Task: estimate the r²SCAN result for L12 Rh3Ta.
Answer: shear modulus 165 GPa, Young's modulus 416 GPa, Poisson ratio 0.26, density 14.1 g/cm³, hydrostatic bulk modulus 287 GPa and universal anisotropy index 0.32

Task: estimate the r²SCAN result for CuPd14Mn [P4/mmm].
Answer: shear modulus 57.8 GPa, Young's modulus 156 GPa, Poisson ratio 0.35, density 11.3 g/cm³, hydrostatic bulk modulus 177 GPa and universal anisotropy index 1.4

Task: estimate the r²SCAN result for Pt3Ni4CoW4 [Pmm2].
Answer: shear modulus 119 GPa and Young's modulus 312 GPa

Q: What does r2SCAN+rVV10 give for Ga2In12MnMgLiAs16 [Fmm2]?
A: The shear modulus is 27 GPa and the Young's modulus is 70 GPa.

Task: estimate the r2SCAN+U result for Ba2MnB2O6 [C2/m].
Answer: shear modulus 35.8 GPa, Young's modulus 94.6 GPa, Poisson ratio 0.32, density 5.19 g/cm³, hydrostatic bulk modulus 78.6 GPa and universal anisotropy index 2.5

Q: What does r²SCAN give for HgNaPO4 [Cmcm]?
A: The shear modulus is 36 GPa and the Young's modulus is 93 GPa.

Task: estimate the r²SCAN result for FeGe2 (iron digermanide) [Fm-3m].
Answer: shear modulus 26.1 GPa, Young's modulus 70.9 GPa, Poisson ratio 0.36, density 6.92 g/cm³, hydrostatic bulk modulus 82.2 GPa and universal anisotropy index 0.95
When FeGe2 (tetragonal, I4/mcm) is measured, the density is 7.7 g/cm³.

Q: What does r²SCAN give for w-boron monoarsenide?
A: The shear modulus is 139 GPa, the Young's modulus is 314 GPa, the Poisson ratio is 0.13, the density is 5.21 g/cm³, the hydrostatic bulk modulus is 141 GPa and the universal anisotropy index is 0.14.
In the lab, BAs (F-43m) shows a density of 5.22 g/cm³. In the lab, BAs (cubic, F-43m) shows a Young's modulus of 388 GPa (single crystal) and a Poisson's ratio of 0.22. In the lab, BAs (zinc blende, F-43m) shows a bulk modulus of 148 GPa. In the lab, BAs (zincblende, F-43m) shows a shear modulus of 128 GPa (single crystal, averaged).

Task: estimate the r²SCAN result for Ce5LaN6 [C2/m].
Answer: shear modulus 77.2 GPa, Young's modulus 191 GPa, Poisson ratio 0.24, density 7.65 g/cm³, hydrostatic bulk modulus 122 GPa and universal anisotropy index 0.01

Task: estimate the r²SCAN result for Pt9Ru3Mg4 [Pm-3m].
Answer: shear modulus 86 GPa and Young's modulus 226 GPa

Task: estimate the r²SCAN result for Ca4RhGa3 [Pmm2].
Answer: shear modulus 20.6 GPa, Young's modulus 53.0 GPa, Poisson ratio 0.29, density 3.89 g/cm³, hydrostatic bulk modulus 39.3 GPa and universal anisotropy index 2.2

Task: estimate the r²SCAN result for Pt7MnGe2 [I4/mmm].
Answer: shear modulus 62.6 GPa, Young's modulus 171 GPa, Poisson ratio 0.36, density 16.3 g/cm³, hydrostatic bulk modulus 206 GPa and universal anisotropy index 0.55

Task: estimate the r²SCAN result for K3Cu2HP4O14 [P-1].
Answer: shear modulus 25.7 GPa, Young's modulus 64.7 GPa, Poisson ratio 0.26, density 3.05 g/cm³, hydrostatic bulk modulus 36.9 GPa and universal anisotropy index 2.3

Task: estimate the r²SCAN result for AgYS2 [Pnma].
Answer: shear modulus 34.3 GPa, Young's modulus 89.8 GPa, Poisson ratio 0.31, density 5.25 g/cm³, hydrostatic bulk modulus 77.5 GPa and universal anisotropy index 0.33

Q: What does r²SCAN give for Au2Tb5Sb [I4/mcm]?
A: The shear modulus is 27.2 GPa, the Young's modulus is 72.2 GPa, the Poisson ratio is 0.33, the density is 10.2 g/cm³, the hydrostatic bulk modulus is 69.4 GPa and the universal anisotropy index is 0.60.

Task: estimate the r2SCAN+rVV10 result for Al2AsSe4 [P4/nnc].
Answer: shear modulus 23.5 GPa, Young's modulus 56.1 GPa, Poisson ratio 0.19, density 4.23 g/cm³, hydrostatic bulk modulus 28.5 GPa and universal anisotropy index 0.58